r2SCAN run on LaB2O4F (space group Pbca), T = 300 K finished: median speed (heat carriers) = 3.3 km/s
LDA run on Sr4SSe3 (space group P4/mmm) finished: volume = 28.0 Å³ per atom
r2SCAN run on MoRu3 intermetallic (space group Pmm2) finished: width of hyperbolic range = 0.00 eV, mean interband ε2 from 800 to 2500 nm = 61
rVV10 run on C12H9NOS2 (space group P21/c), at a pressure of 2 GPa (remark: doubtful: the cell isn't fully relaxed) finished: volume = 9.6 Å³ per atom; vs experiment: C12H9NOS2 (P21/c) at ambient pressure: volume = 11.04 Å³/atom (100 K, diffraction)
r2SCAN run on MgNi4Bi (space group F-43m) finished: reflectance (450 nm) = 53 %, reflectance (550 nm) = 58 %, reflectance (633 nm) = 64 %, reflectance (650 nm) = 65 %
r²SCAN+rVV10 run on copper zinc silicon sulfide (space group Pmn21) finished: density = 4.09 g/cm³, energy above competing phases = -16 meV/atom, cohesive energy = 4.06 eV/atom; vs experiment: density = 3.94 g/cm³ (orthorhombic wurtz-stannite, observed)
HSE06+SOC run on InAl2P3 (space group Cc), electrons finished: highest power factor over relaxation time (300 K) = 8.3 ×10¹⁰ W/(m K² s), highest power factor over relaxation time (600 K) = 25 ×10¹⁰ W/(m K² s), highest power factor over relaxation time (900 K) = 45 ×10¹⁰ W/(m K² s)
r2SCAN run on TiCu3Ag5 intermetallic (space group Imm2) (remark: doubtful) finished: energy of mixing from TiCu8 and TiAg8 in the I4/mmm structure = 97.01 meV/atom
r2SCAN run on barium indium germanide (Ba2In3Ge) (space group Cm) finished: states at the Fermi level per eV per atom of its element (Ba 5d) = 0.39, states at the Fermi level per eV per atom of its element (In 5s) = 0.030, states at the Fermi level per eV per atom of its element (In 5p) = 0.31, states at the Fermi level per eV per atom of its element (Ge 4s) = 0.035, states at the Fermi level per eV per atom of its element (Ge 4p) = 0.39
r²SCAN+rVV10 shifted to the HSE06 gap run on C10H12N2O5 (space group P21) finished: refractive index at 589 nm (at 6° from c) = 1.63, refractive index at 589 nm (along b) = 1.69, refractive index at 589 nm (nearly perpendicular to the bc plane) = 1.78
r²SCAN+D3(BJ) run on gold aluminum sulfide (AuAlS2) (space group Pccm) (remark: without LO-TO splitting) finished: highest zone-center phonon = 518 cm⁻¹
LDA run on Tl2CdGeS4 (space group I-42m), (001) surface, film thickness 13.0 Å (remark: doubtful: it includes the strain energy of another functional's geometry) finished: surface energy = 0.99 J/m²